DFT (r2SCAN) run on potassium lanthanum fluoride (KLaF4) (#123) finished: orientationally averaged coefficient of linear thermal expansion αL at 300 K from fully quasiharmonic r²SCAN calculations = 23.4 ppm/°C, r²SCAN percentage of the remaining modes' thermal expansion offset at 300 K by modes that stiffen with increasing volume = 0.0 %
DFT (PBEsol) run on hexagonal La2O3 (P-3m1), at 2.5 GPa finished: softest optical mode frequency at q = 0 (negative if unstable) = 107.5 cm^-1, direction-averaged lattice contribution to the thermal conductivity at 300 K = 5.697 W/(m K), κph(300 K) perpendicular to the c axis = 5.643 W/(m K), κL along the c axis at 300 K = 5.804 W/(m K), lattice thermal conductivity (κxx + κyy + κzz)/3 at 300 K with one isotope per element = 5.698 W/(m K)
r²SCAN+D4 run on WTeS (#186) finished: calculated density = 8.85 g/cm³, formation energy ΔEcp relative to the most competing phases = 82 meV/atom
DFT (r2SCAN) run on TiV2Ni4Pd3 (#8) finished: mean atomic volume = 12.8 Å^3/atom
DFT (r2SCAN) run on LaNd2Ta3O12 (#36) (remark: 4f moments left out) finished: total magnetic moment per atom = 0.00 μ_B/atom
rSCAN run on NaSbTe2 (#166) finished: mean atomic volume = 31.8 Å^3/atom
AM05 run on δ-titanium hydride, +2% biaxial strain in the (001) plane (remark: doubtful) finished: Fermi-surface average of vF = 2.189 10⁵ m/s
GW (G0W0@PBE) run on InAlP2 (#156) finished: calculated energy band gap = 2.15 eV; vs experiment: In0.5Al0.5P (zincblende random alloy, F-43m): smallest direct gap = 2.6 eV (film, low-temperature optical absorption)
r²SCAN+U run on nickel germanate (Ni2GeO4) (#227) finished: site magnetic moment (max.) = 1.70 μB, spontaneous magnetization = 0.00 T, min(E_non-FM) − EFM = -3 meV per magnetic atom; vs experiment: ordered moment = 2.2 μB (spinel, for Ni, neutron diffraction)
r²SCAN+rVV10 run on CoPt2Hf3Se12 (#162) finished: calculated density = 7.94 g/cm³, formation energy ΔEcp relative to the most competing phases = 34 meV/atom, atomisation energy per atom = 4.82 eV per atom, electronic DOS g(EF) = 0.22 per eV per atom
DFT (PBE) run on Li2TaAsO6 (R3) finished: harmonic average of the effective mass of holes over crystal directions = 2.372 m0, Voigt–Reuss–Hill shear modulus = 112.5 GPa, VRH Young's modulus = 270.1 GPa, C11 = 283.1 GPa, C12 = 50.39 GPa
DFT (PBE) run on LuYO3 (P3m1) finished: formation energy = -3.47 eV per atom
DFT (r2SCAN) run on GdRhBiH2 (#194) finished: calculated energy band gap = 0.00 eV
DFT (r2SCAN) run on CrP4 (C2/c) finished: site magnetic moment (max.) = 1.54 μB, spontaneous magnetization = 0.00 T, abs((N_↑ − N_↓)/(N_↑ + N_↓)) at EF = 0.0 %, min(E_non-FM) − EFM = -5 meV per magnetic atom
DFT (PBE) run on magnesium metavanadate (MgV2O6) (#12) finished: calculated Eg (direct) = 2.89 eV
r²SCAN+rVV10 run on Mn5Se4S (#166) finished: total magnetic moment per atom = 0.00 μ_B/atom
DFT (r2SCAN) run on Ba3CaPt (#160) finished: total magnetic moment per atom = 0.07 μ_B/atom
DFT (r2SCAN) run on PrMn2(AsO4)3 (C2/c) finished: calculated density = 4.40 g/cm³, formation energy ΔEcp relative to the most competing phases = 80 meV/atom
DFT (PBEsol) run on zircon-type hafnium silicate, at 3 GPa (remark: without LO-TO splitting) finished: highest optical phonon frequency at Γ = 1030 cm^-1; vs experiment: HfSiO4 (I41/amd) at ambient pressure: highest zone-centre phonon = 1022 cm⁻¹ (powder, Raman spectroscopy)
GW (G0W0@PBE) run on Ge2SSe (#31), +2.4% biaxial strain in the (010) plane, other dimensions held finished: calculated minimum direct band gap = 1.565 eV; vs experiment: unstrained Ge2SSe (alloy, Pnma): smallest direct gap = 1.38 eV (polarised absorption and photoreflectance)
DFT (r2SCAN) run on KCuNi2S4 (#119) finished: site magnetic moment (max.) = 0.96 μB, spontaneous magnetization = 0.00 T, abs((N_↑ − N_↓)/(N_↑ + N_↓)) at EF = 0.0 %, min(E_non-FM) − EFM = -54 meV per magnetic atom
a learned potential, quasi-harmonic to first order, on a structure that the potential relaxed and DFT didn't run on SmZn2Ge2 (#139) finished: average linear thermal expansion coefficient at 300 K (machine-learning potential) = 18.8 ppm/°C, Grüneisen γ (300 K, ML potential) = 1.86, (∂P/∂T)_V at 300 K from a machine-learned interatomic potential = 3.92 MPa/K, lattice thermal expansion coefficient (1/a)(da/dT) at 300 K with an ML potential = 15.1 ppm/°C, αb (300 K, MLIP) = 15.1 ppm/°C, linear thermal expansion coefficient αc at 300 K calculated with a machine learning interatomic potential = 26.3 ppm/°C
DFT (PBE) run on MgGa4 (Cmmm) finished: total magnetic moment per atom = 0.00 μ_B/atom
hybrid DFT (HSE06) run on PbPtO2 (#74) finished: calculated Eg (direct) = 0.67 eV